Ge2STe in Pmn21 by DSH => theoretical minimum direct band gap 1.119 eV
Na₃In₂GaO₆ in P-31m, #162, -2% axial strain in the [0001] direction by DD-PBE0 => theoretical minimum direct band gap 5.068 eV
Sr5MgS6 in C2/m, -2.4% uniaxial strain along [010] by OFR2 => theoretical minimum direct band gap 3.089 eV
AgHg2BSe4 in I-4 by HSE12 => theoretical minimum direct band gap 0.908 eV, mh* (harmonic average over directions) 0.194 m0
YScAlN₃ in P3m1, #156, -1.6% axial strain in the [1-100] direction by N12 => theoretical minimum direct band gap 1.359 eV
Na₂HgSiS₄ in I-42m, #121 by r2SCAN meta-GGA => theoretical minimum direct band gap 2.039 eV
Ba2Ge2AsP3 in C2, -1.6% uniaxial strain along [001] by M11 => theoretical minimum direct band gap 5.239 eV
MgSnP₂O₈ in C2/m, #12, under biaxial strain of -1.5% in the (100) plane by r2SCAN meta-GGA => theoretical minimum direct band gap 3.881 eV
NaHg2GaTe4 in I-42m by GGA-PBEsol (remark: doubtful: the gap is so narrow that the bands may be crossed or inverted) => theoretical minimum direct band gap 0.140 eV
Sr₂PtNiO₆ in R-3, #148 by HSEsol => theoretical minimum direct band gap 0.877 eV
AgGa₂S₃I in Cm, #8 by HSE06 hybrid DFT => theoretical minimum direct band gap 2.146 eV
Ba₂CdSb₂ in Cmc2₁, #36 by HSE12s => theoretical minimum direct band gap 1.021 eV
GeAsSe in Pnna, #52 by DD-PBE0 => theoretical minimum direct band gap 2.186 eV
C₂₀H₁₇ClN₂O₄ in P1, #1, at 4.5 GPa by HSE06+D3(BJ) => theoretical minimum direct band gap 3.885 eV
BeGaAlSe₄ in I-4, #82, under biaxial strain of +1.6% in the (001) plane by B3LYP+SOC => theoretical minimum direct band gap 2.625 eV, strain energy per atom 2.866 meV per atom, mean in-plane stress σ∥ (positive = tensile) 1.185 GPa
(10-11)-oriented SrBi₂O₆ surface in P6₃/mcm, #193, film thickness 6.6 Å by GGA-PBEsol => theoretical minimum direct band gap 0.992 eV
C4H20B4I2N2O6 in P-1, at 3 GPa by r2SCAN+D3(BJ)-ATM+SOC => theoretical minimum direct band gap 3.459 eV
MgZn3S3Te in Pmn21 by GGA-PBEsol => theoretical minimum direct band gap 2.091 eV
NaLiMgS₂ in I-4m2, #119 by HSE06 hybrid DFT => theoretical minimum direct band gap 3.839 eV
In₂GaAlN₄ in P-42m, #111, under biaxial strain of -1% in the (001) plane by revTPSS => theoretical minimum direct band gap 0.674 eV
AlBr₂ in C2/m, #12 by HSE06+D3 => theoretical minimum direct band gap 4.532 eV
Cs5KAs2 in P-6m2 by HSE06 hybrid DFT => theoretical minimum direct band gap 0.679 eV
Be₂Si₂P₃Sb in C2, #5 by sX-LDA => theoretical minimum direct band gap 1.115 eV, mh* (harmonic average over directions) 0.307 m0
TeS2 in P-3m1 by HSE06+D3(BJ) => theoretical minimum direct band gap 0.708 eV, structural energy difference relative to the P212121 form -51.35 meV per atom
C12H8AgN5O3 in C2, at 3 GPa by DFT-LDA => theoretical minimum direct band gap 1.390 eV
zircon (ZrSiO₄), under biaxial strain of -1% in the (110) plane by HSE06 hybrid DFT => theoretical minimum direct band gap 6.769 eV
Cu₃As in Pm-3m, #221 by HSE06 hybrid DFT => theoretical minimum direct band gap 1.716 eV
SnHfO₃ in R3m, #160 by SCAN => theoretical minimum direct band gap 3.149 eV
HgCd₂SSe₂ in Cm, #8 by HSE06 hybrid DFT => theoretical minimum direct band gap 1.027 eV, mh* (harmonic average over directions) 0.229 m0, Hill shear modulus 17.12 GPa, VRH Young's modulus 46.39 GPa, Voigt-Reuss-Hill Poisson ratio ν_VRH 0.355, longitudinal wave velocity of the polycrystalline aggregate 3.530 km/s
Ga2Al2PAs3 in Fmm2, +1.5% biaxial strain in the (001) plane, other dimensions held by B1WC => theoretical minimum direct band gap 1.907 eV
ordered Mg₀.₂₅Zn₀.₇₅Te in Pmm2, #25 by HSE06 hybrid DFT => theoretical minimum direct band gap 2.381 eV [experiment: Mg0.25Zn0.75Te (alloy, F-43m): band gap = 2.4 eV (UV-vis-NIR transmittance)]
GaN in R3m, #160 by HSE06 hybrid DFT => theoretical minimum direct band gap 3.083 eV [experiment: GaN (hexagonal, P63mc): band gap = 3.4 eV]